| crystal | symmetry | method | G [GPa] | Young's modulus [GPa] | Poisson ratio (ν) | mass per unit volume [g/cc] | bulk modulus −V(∂P/∂V) [GPa] | Ranganathan–Ostoja-Starzewski anisotropy index | observed |
|---|---|---|---|---|---|---|---|---|---|
| V5CrGe2 | P-4m2 | DFT (r2SCAN) | 95.8 | 243 | 0.27 | 7.16 | 174 | 0.14 | - |
| Ba9Sr4Ca2 | P-3m1 | DFT (r2SCAN) | 5.6 | 14.2 | 0.27 | 3.03 | 10.2 | 3.0 | - |
| gamma-LiFeO2 | - | r²SCAN+U | 90.2 | 223 | 0.23 | 4.40 | 129 | 0.91 | LiFeO2 (cubic, Fm-3m): density = 4.368 g/cm³ (single crystal); LiFeO2 (disordered rock salt, Fm-3m): bulk modulus = 152.8 GPa (300 K, synchrotron powder XRD) |
| HfFe6Si6 | P6/mmm | DFT (r2SCAN) | 117 | 286 | 0.22 | 6.97 | 167 | 0.15 | - |